Calculated properties

Measurements on BiB3O6 (C2) find a band gap of 4.55 eV (single crystal). Within G₀W₀@r²SCAN, alpha-bismuth triborate in C2, #5 (at the r2SCAN geometry) is found to have a computed energy band gap of 6.38 eV.

Ba2Ga7Si in P-4m2, #115 was studied in r2SCAN, where its elastic constant C11 equals 85.3 GPa, its elastic constant C12 equals 44.6 GPa, its elastic constant C13 equals 35.3 GPa, its elastic constant C33 equals 99.8 GPa, its elastic constant C44 equals 51.2 GPa and its elastic constant C66 equals 38.4 GPa.

Within r2SCAN, tetragonal zirconium trialuminide is found to have an electronic DOS at the Fermi energy of 0.24 per eV per atom.

AgAsCa in P-62m, #189 was studied in r2SCAN, where its solar-weighted absorptance of an optically thick sample equals 61 %, its visible light transmittance of a 10 nm film equals 35 %, its hyperbolic spectral bandwidth Δ(ħω) equals 0.00 eV and its mean imaginary part of the interband dielectric function from 800 to 2500 nm equals 3.2.

AcB6LuO18Ra6 in R-3, #148 was studied in PBE0, where its computed energy band gap equals 6.31 eV.

Within r2SCAN, CoSe4Zr2 in C2/m, #12 is found to have a ρλ of 29.1 10⁻¹⁶ Ω m², a ρ × λ (best axis) of 20.5 10⁻¹⁶ Ω m², a resistivity scaling figure of merit ρ0 × λ (worst axis) of 104.1 10⁻¹⁶ Ω m² and a current spin polarisation (positive for majority spin) of 0.00 %.

Measurements on ZnGeP2 (I-42d) find a bulk modulus of 79 GPa (energy-dispersive x-ray diffraction in a diamond anvil cell). Within PBE+D3, under hydrostatic pressure, chalcopyrite ZnGeP2 in I-42d is found to have a B0 of 82 GPa.

Within r²SCAN+rVV10, BiInNb3 in I4mm, #107 is found to have a computed energy band gap of 0.00 eV.